Ta₂Mn₃Ge (P6₃/mmc, no. 194) by r2SCAN meta-GGA -> V/N 14 Å³/atom
ordered Ba₀.₂Sr₀.₈S (Immm, no. 71) by r2SCAN+rVV10 -> energy above hull (E_hull) 14 meV per atom, cohesive energy Ec 5.01 eV/atom, density ρ 3.80 g/cm^3
K₂Ti₄O₉ (C2/m, no. 12), +1.2% uniaxial strain along [010] by r2SCAN meta-GGA (remark: doubtful) -> electron effective mass m* 2.68 m_0
ScOsGe (P6̄2m, no. 189) by PBEsol+SOC -> relative increase in electrical resistivity with temperature at room temperature 0.37 % per K, resistivity ρ at T = 77 K 15 μΩ cm, 8 nm wire resistivity at room temperature along the best of three axes 43 μΩ cm, current-weighted electron mean free path at room temperature 3.6 nm, τ_Drude (300 K) 8.4 fs, electronic contribution to the thermal conductivity at room temperature (Wiedemann–Franz law) 7.5 W/mK
YRh₂B (P6₂22, no. 180) by r2SCAN meta-GGA -> unscreened plasma frequency 2.69 eV, root mean square (RMS) electron velocity on the Fermi surface 2.93 ×10⁵ m/s, λ × ρ0 20.8 ×10⁻¹⁶ Ω m², ħω_p,min 2.46 eV, largest principal plasma frequency 2.80 eV, resistivity scaling figure of merit ρλ for the best axis 19.0 ×10⁻¹⁶ Ω m²
Dy3Ir3Ga8 (Immm) by r2SCAN meta-GGA -> ρλ along the worst axis 35.3 ×10⁻¹⁶ Ω m²
C₈H₆Br₂I₃S₆ (Cmcm, no. 63) by r2SCAN+rVV10 -> formation enthalpy 0.1 eV/atom
BaIn₂Se₂S₂ (Cccm, no. 66) by r2SCAN+rVV10 -> occupied Se 4p band center relative to the valence band maximum -1.50 eV, per-atom electron population of the occupied S(3p) states 4.9, occupied S 3p band center relative to the valence band maximum -1.69 eV
Pd₃Sn₂ (Ibam, no. 72) by r2SCAN meta-GGA -> interband contribution to ε2 at 0.5 eV 121, interband contribution to ε2 at 0.75 eV 56, interband contribution to ε2 at 1 eV 37, interband contribution to ε2 at 1.25 eV 32, interband contribution to ε2 at 1.5 eV 22, interband contribution to ε2 at 2 eV 16
La3Ru4Ge4 (I-43m) by r2SCAN meta-GGA -> average Bader volume of La 22.7 Å³, average Bader volume of Ru 19.3 Å³, average Bader volume of Ge 20.0 Å³
Ta2Ru3Pd3 (Pmmm) by r2SCAN meta-GGA -> V/N 15 Å³/atom
Ba₂ZrMnO₆ (Fm3̄m, no. 225) by DD-PBE0 (remark: not the ground state) -> largest single-site spin moment (m_max) 2.823 μ_B
SrCu2Ga (R-3m) by r2SCAN meta-GGA -> pressure coefficient dω/dp of the highest optical phonon 5.5 cm-1/GPa, Grüneisen parameter of the highest-frequency mode 1.43, γ_min for phonon modes with ω ≥ 50 cm-1 1.1, bulk modulus 58 GPa
LiSrCuF₆ (P312, no. 149) by r2SCAN meta-GGA -> fully spin-polarised energy range at the top of the valence band 0.44 eV, fully spin-polarised energy range at the bottom of the conduction band 5.38 eV
Ca₃BAsO₃ (P6₃/mmc, no. 194) by r2SCAN50 -> computed energy gap 5.2 eV
KFe(SO₄)₂ (P3̄, no. 147) by r2SCAN+U -> V/N 13 Å³/atom; vs observed: KFe(SO4)2 (C2/m): volume = 13.74 Å³/atom (diffraction)
SrIrAs (P2₁3, no. 198) by r2SCAN meta-GGA -> magnetic moment 0.0 μB per atom
Y₄Ir₃Au (P4/mmm, no. 123) by r2SCAN meta-GGA -> V/N 21 Å³/atom
ZrVAg (P4/nmm) by rev-vdW-DF2 -> DOS within ~0.2 eV of EF 0.861 states/eV per atom
RbAlMo₂O₈ (P3̄m1, no. 164) by r2SCAN meta-GGA -> electron effective mass mn* (density of states) 9.9 m_0, effective density of states in the conduction band at room temperature 7.8e+20 cm^-3, energy distance from the lowest conduction band to the next 0.00 eV, hole effective mass mp* 3.1 m_0, valence-band density-of-states effective mass 5.2 m_0, 300 K effective density of valence-band states NV 3e+20 cm^-3
Ca₂BeSi₂O₇ (P4̄2₁m, no. 113) by r2SCAN meta-GGA -> low-frequency dielectric constant 8
amorphous Ge19Se55Te26 by r2SCAN with HSE06's shift (remark: a learned potential made the glass) -> refractive index at a wavelength of 1550 nm 2.897
MoSi2-type OsAl₂, mobile holes (h⁺) by HSE06+SOC -> Seebeck coefficient (1e+18 cm⁻³ doping, 600 K) 538 μV K⁻¹, Seebeck coefficient (1e+19 cm⁻³ doping, 600 K) 342 μV K⁻¹, Seebeck coefficient (1e+20 cm⁻³ doping, 600 K) 163 μV K⁻¹, Seebeck coefficient (1e+21 cm⁻³ doping, 600 K) 79 μV K⁻¹
Fe₆Al₂B (P6̄2m, no. 189) by r2SCAN meta-GGA -> formation enthalpy -0.2 eV/atom